Calculated properties

With DFT (r2SCAN), we obtain for Cd1 Cu2 S2 Se2 Si1 (C2, No. 5) (remark: without LO-TO splitting) a top optical phonon of 486 cm⁻¹. Calculations on In3S4 (Fd-3m) with DFT (PBEsol) yield a volume of 23.6 Å³ per atom. Experiment gives it a volume of 22.02 Å³/atom (diffraction). With r2SCAN+rVV10, we obtain for Au1 Ba1 Gd1 S1 Se2 (Cmcm, No. 63) a net moment of 0.00 μB per atom. With r2SCAN+rVV10 with HSE06 band edges, we obtain for W₂C (010) [Pbcn] deposited on BaSi₂O₅ (100) [Pnma] (remark: this method failed a lab check: a barrier's change between two metals on one substrate) an electron barrier of 1.75 eV and a hole barrier of 4.93 eV. Calculations on Mg1 N1 O1 Sc1 (P4/mmm, No. 123) (-2.4% uniaxial strain along [001]) with DFT (LDA) yield a calculated band gap of 0.71 eV. Calculations on Rb2LiAuH6 (I4/mmm) (-0.5% uniaxial strain along [100]) with PET-OMat-S (machine-learned potential) yield a volume of 16.6 Å³ per atom. With DFT (r2SCAN), we obtain for Pd5 Sn2 Y1 (Immm, No. 71) a states at the Fermi level of 0.40 per eV per atom. Calculations on parakeldyshite (Na₂ZrSi₂O₇) with DFT (r2SCAN) yield an energy above hull of 0.0 meV/atom, a cohesive energy of 6.09 eV/atom and a density of 3.40 g/cm³. In experiments on it, the density is 3.4 g/cm³ (parakeldyshite, synthetic, calculated from X-ray cell). Calculations on Co1 Fe3 (Cmme, No. 67) with r2SCAN with spin–orbit coupling yield an orbital moments (spins along b, Co) of 0.071 μB and an orbital moments (spins along a, Co) of 0.069 μB. With DFT (r2SCAN), we obtain for Cs2 F5 Rb3 (C2/m, No. 12) a distance to the next valence band of 0.00 eV. With r2SCAN+rVV10 with HSE06 band edges, we obtain for Sᵢ in Ag3 Nb1 S4 (P4̄3m, No. 215) (remark: further charges may be stable) a transition level above valence band (0/-1) of 2.11 eV and a transition level below conduction band (0/-1) of 0.45 eV. Calculations on As5 Co1 Ti10 (I422, No. 97) with DFT (r2SCAN) yield an electrons per atom (filled shells, As 4p) of 3.9 and a band centre from the Fermi level (filled shells, As 4p) of -4.29 eV.